With GGA-PBEsol, we obtain for an Au8 Sb1(100) slab (I4/mmm) (8.9 Å thick film) (remark: doubtful) a near-Fermi-level density of states (DOS, window half-width ≈ 0.2 eV) of 0.353 states/eV per atom.
With r²SCAN with HSE06 band edges, we obtain for an O vacancy defect in monoclinic lanthanum orthovanadate (at (0.39, 0.22, 0.12), Wyckoff 4e, for the growth condition that minimizes the defect's E_f) (remark: further charges may be stable) a defect formation energy at the valence band maximum (q = +2) of -5.72 eV and a defect formation energy at the valence band maximum (q = +1) of -2.38 eV.
Calculations on Cr2 Zr1 (Cmcm) with r²SCAN yield a total magnetic moment per atom of 0.0 μB/atom.
Calculations on LiAsO3 (R3c) with r²SCAN yield a ρ of 5.04 g/cc, an energy relative to competing phases of 148 meV atom⁻¹ and an energy of cohesion of 4.14 eV/atom. Experiment gives LiAsO3 (C2/c) a density of 3.66 g/cm³ (single crystal, pycnometry).
With HSE, we obtain for beta-Ga2Se3 (Cc) an atomic volume of 25 Å³ per atom. As measured, Ga2Se3 (Cc) has a volume of 24.56 Å³/atom (diffraction).
Calculations on a Ba1 La3(11-20) slab (R-3m) (11.2 Å thick film) with r²SCAN+SOC yield a near-Fermi-level density of states (DOS, window half-width ≈ 0.2 eV) of 1.655 states/eV per atom.
With r²SCAN, we obtain for Fe1 Mo1 P1 (P21/m) an average Bader charge of Mo of 0.82 e, an average Bader charge of Fe of 0.14 e and an average Bader charge of P of -0.96 e.
With r²SCAN, we obtain for Ga1 In4 Sn1 (P4/mmm) a Re(ε) at 633 nm of -33 and an imaginary relative permittivity (2nk) at 633 nm of 16.